DFT results

CuKP2Se5 (P21/c) / r2SCAN+rVV10 / magnetic moment 0.0 μB/atom
GaPtZn (F-43m) / DFT-r2SCAN / heat of formation -0.5 eV per atom
BaPtC3 (P6/mmm) / r2SCAN, harmonic / lowest optical phonon frequency ω_opt(Γ) in r2SCAN (< 0 if imaginary) 55 cm^-1 / frequency of the top phonon branch at Γ at the r2SCAN level, ignoring LO-TO splitting 1394 cm^-1 / lowest phonon frequency at cell-doubling wave vectors from r2SCAN (negative values denote imaginary modes) 11 cm^-1 / frequency of the leading phonon instability in r²SCAN (negative, 0 if no mode is unstable) 0 cm^-1 / highest r2SCAN phonon frequency 1441 cm^-1 / mean vibrational frequency from the r²SCAN functional 556 cm^-1
N2RuSr2 (I4/mmm) / the RPA on formation and cohesion (on PBEsol's orbitals) / RPA formation energy -0.49 eV per atom / atomisation energy per atom within the random phase approximation (RPA) 4.31 eV per atom
HfNa2O3 (C2/m) / DFT-r2SCAN / calculated minimum direct band gap 5.45 eV
Cu2O4V (I41/amd) / PBEsol+Gutzwiller / Gutzwiller mass enhancement m*/m 1.05 / electronic specific heat coefficient per formula unit (Gutzwiller approximation) 13.4 mJ/(mol K²) / r.m.s. on-site magnetic moment per Cartesian component at the largest-moment site (Gutzwiller method) 0.60 μB
EuNi5P3 (Cmcm) / DFT-PBE / density ρ 7.37 g cm⁻³ / crystal binding energy relative to isolated atoms 4.79 eV per atom / density of states at the Fermi level 0.62 per eV per atom
PReRu (Pnma) / DFT-r2SCAN / magnetic moment 0.0 μB/atom
MgCrMoO4 (P4122) / r2SCAN+U / lowest Γ-point optical phonon frequency across both magnetic orders 126 cm^-1 / Γ-point spin-phonon shift 65 cm^-1
monoclinic CLi2O3 / DFT-r2SCAN (remark: without LO-TO splitting) / highest Γ-point phonon frequency 1489 cm^-1 [expt.: highest zone-centre phonon = 1468 cm⁻¹ (powder, ATR infrared spectroscopy)]
B2InNdRh6 (Fm-3m) / DFT-r2SCAN (remark: 4f moments left out; the magnetic order is undecided) / maximum magnetic moment on an individual atom 0.18 μB / saturation magnetic polarisation Js 0.09 T / abs(P(EF)) 3 % / E(lowest non-FM order) − E(FM) 1.8 meV per magnetic atom
H6Th2Zr (P-62m) / DFT-r2SCAN / calculated energy band gap 0.0 eV
antifluorite Mg2Sn (Fm-3m), at 1 GPa / revPBE / mean atomic volume 27 Å³/atom [expt.: Mg2Sn (Fm-3m) at ambient pressure: volume = 25.73 Å³/atom (diffraction)]
ordered TeI0.5Br0.5 (C2/m) / HSE06+D3 / magnetic moment 0.0 μB/atom
GeKLaSe4 (P21) / r2SCAN+rVV10 / magnetic moment 0.0 μB/atom
MgZn3Se4 (P-4m2) / DFT-r2SCAN / density ρ 4.72 g cm⁻³ / ΔE vs. competing phases 11 meV/atom / crystal binding energy relative to isolated atoms 3.03 eV per atom
ordered Mg0.75Cd0.25S (Pmn21) / DFT-HSE06 / calculated minimum direct band gap 3.87 eV
Al4Cu3Hf6 (C2/m) / DFT-r2SCAN / density ρ 10.18 g cm⁻³ / crystal binding energy relative to isolated atoms 5.31 eV per atom / density of states at the Fermi level 0.53 per eV per atom
C2TiV (P4/mmm) / DFT-PBEsol / lowest optical-branch frequency at the BZ center (negative for an imaginary mode) 292.2 cm^-1 / phonon-limited basal-plane resistivity at room temperature 34.65 uOhm cm / 300 K lattice-scattering resistivity along c 20.45 uOhm cm / electron-phonon coupling parameter 0.707 / electron MFP at room temperature 4.328 nm
ZrAs (Pnma) / DFT-PBE / mean atomic volume 19 Å³/atom [expt.: ZrAs (P63/mmc): volume = 20.16 Å³/atom (diffraction)]
IrMgSn3 (P3121) / DFT-PBE / density ρ 8.23 g cm⁻³ / ΔE vs. competing phases 10 meV/atom / crystal binding energy relative to isolated atoms 3.91 eV per atom / density of states at the Fermi level 0.31 per eV per atom
A-type Pr2O3 (P-3m1) / DFT-r2SCAN (remark: 4f moments left out) / magnetic moment 0.0 μB/atom
Sr3Sn3Bi (Cmcm) / r2SCAN+rVV10 / density ρ 5.81 g cm⁻³ / ΔE vs. competing phases 79 meV/atom / crystal binding energy relative to isolated atoms 3.41 eV per atom / density of states at the Fermi level 0.35 per eV per atom
Bi3Mn4O12(NO3) (P312) / r2SCAN+U+rVV10 fit to orders, Monte Carlo / Néel point from a spin-model fit to magnetic orders 8 K